21R-SiC(01-12) slab, C termination above Si and C, from the bulk band edges by HSE06 -> CBM depth below vacuum 3.7 eV; vs lab value: SiC (4H, P63mc): surface electron affinity = 3.2 eV
orthorhombic Mo2O8P [P212121] by HSE06 -> calculated bandgap energy 0.0 eV
tetragonal ordered CaIn0.5Ga1.5Al2 [P-4m2] by r2SCAN -> real permittivity ε′ at 633 nm 5.4, imaginary dielectric function ε2(633 nm) 33
BaMg5Si3 [Cmcm] by HSE06 + SOC -> intrinsic thermopower at 300 K with a scattering rate proportional to the density of states 17 μV K⁻¹, intrinsic thermopower at 600 K with a scattering rate proportional to the density of states -9 μV K⁻¹, intrinsic thermopower at 900 K with a scattering rate proportional to the density of states -18 μV K⁻¹
brannerite-type MgV2O6 [C2/m] by revTPSS -> lattice parameter a 9.288 Å, unit cell dimension b 3.496 Å, length of lattice vector c 6.698 Å, lattice angle β 113.46 degrees; vs lab value: a = 9.279, b = 3.502, c = 6.731 Å (powder, X-ray diffraction, on the paper's own axes)
infinite-layer NiLaO2 by r2SCAN+U -> R at λ = 450 nm 23 %, R at λ = 550 nm 18 %, R at λ = 633 nm 18 %, R at λ = 650 nm 18 %
triclinic TiNa4O4 [P-1], free carriers (electrons) by HSE06 + SOC -> Seebeck coefficient at 600 K and a carrier concentration of 1e+18 cm⁻³ -518 μV K⁻¹, Seebeck coefficient at 600 K and a carrier concentration of 1e+19 cm⁻³ -322 μV K⁻¹, Seebeck coefficient at 600 K and a carrier concentration of 1e+20 cm⁻³ -143 μV K⁻¹
Sr3PaV2O9 [P1] by r2SCAN+U -> formation enthalpy -3.2 eV per atom
monoclinic Y15LuO24 [C2] by r2SCAN -> longitudinal piezoelectric e constant maximised over direction 0.03 C m⁻², maximum longitudinal piezoelectric coefficient d33* 0.1 pC/N, largest shear piezoelectric strain coefficient 0.3 pC/N, magnitude of the hydrostatic piezoelectric strain constant 0.1 pC/N, maximum g33 over all directions 1.3 mV m/N, (k_t²)_max 0.0 %
orthorhombic PbLi2PH [Cmcm] by HLE17 -> DOS within ~0.2 eV of EF 0.050 states/eV per atom
stibnite-type Bi2S3, bismuth vacancy, Wyckoff position 4c at (0.01, 0.25, 0.17), growth conditions giving the defect its lowest formation energy by r2SCAN+rVV10 with HSE06 band edges -> formation energy ΔEf with the Fermi level at the center of the bandgap 1.11 eV
rhombohedral Pd3InCdSi [R3m] by PET-OMat-S (machine-learned potential) -> frequency of the highest optical mode at Γ in the computed cell 371.3 cm⁻¹
tetragonal PtCaSb2 [P4/nmm] by HSE06 -> DOS within ~0.2 eV of EF 0.336 states/eV per atom
monoclinic KUO5P [C2/c] by r2SCAN+U -> energy above hull (E_hull) 39 meV atom⁻¹, ρ 5.13 g cm⁻³
SrZrO2Se [P4mm] by PET-OMAD-S (machine-learned potential) (remark: without LO-TO splitting) -> highest phonon wavenumber at q = 0 (without LO–TO splitting) 474 cm⁻¹
monoclinic C16H16Se4 [P21/c] by r2SCAN+rVV10 -> mean atoms-in-molecules (AIM) basin volume for C 12.0 Å3, mean atoms-in-molecules (AIM) basin volume for H 6.2 Å3, mean atoms-in-molecules (AIM) basin volume for Se 28.9 Å3
ScRh6Ga5 [Cmmm] by r2SCAN -> shear elastic modulus 77.3 GPa, Young's modulus E 206 GPa, Poisson's ratio 0.33, ρ 10 g cm⁻³, bulk modulus (K) 201 GPa, elastic anisotropy (universal index) 0.22
monoclinic V2AgTlO6 [C2/c] by r2SCAN -> mean onsite force constant of the thallium atoms 35 N/m, mean onsite force constant of the silver atoms 48 N/m, mean onsite force constant of the vanadium atoms 744 N/m, mean onsite force constant of the oxygen atoms 231 N/m
beta-BeO, under biaxial strain of -1.2% in the (100) plane by PBEsol -> lowest zone-center optical phonon frequency (negative if imaginary) 176.4 cm⁻¹, κl,avg (300 K) 233.9 W/mK, in-plane (⊥ c) lattice thermal conductivity at 300 K 185.7 W/mK, c-axis phonon thermal conductivity κph at T = 300 K 330.3 W/mK, direction-averaged lattice contribution to the thermal conductivity at 300 K with every element isotopically pure 236.2 W/mK; vs lab value: unstrained BeO (P63mc): thermal conductivity = 250 W/(m K) (substrate), thermal conductivity = 210 W/(m K) (300 K); unstrained BeO (bromellite, P63mc): thermal conductivity = 370 W/(m K) (in the basal plane)
cubic Eu [Im-3m] by HSE06 -> Debye temperature 121 K; vs lab value: Eu (phase not stated): Debye temperature = 118 K (from elastic constants, at 0 K)
rhombohedral ordered LaAl0.5In0.5O3 [R-3] by vdW-DF-cx -> formation enthalpy -3.2 eV per atom
trigonal SnCuTlCl6 [P-31c] by r2SCAN+rVV10 -> mean energy of the filled tin 5s states measured from the valence band edge -8.71 eV, number of 5p electrons per tin atom in filled states 1.7, number of 3p electrons per chlorine atom in filled states 5.4, mean energy of the filled chlorine 3p states measured from the valence band edge -4.13 eV
Fr2LiDyI6 [Fm-3m] by HSE06 (remark: 4f levels left out) -> calculated smallest direct band-gap energy Eg,dir 4.07 eV, calculated band-gap energy (incl. SOC) 3.81 eV, calculated lowest direct energy gap with spin–orbit effects 3.81 eV
Zr2NiAl3 [R-3m] by r2SCAN (remark: The state that began with all its spins parallel has moments of quite other sizes, and lies 10 meV per spin above this order in r2SCAN, which is far less than in the model. So its spins don't follow the model, and none of these values can be relied on) -> Néel temperature TN 263 K, magnetic transition temperature (MFA) 329 K, energy width of the spin-wave spectrum 492 meV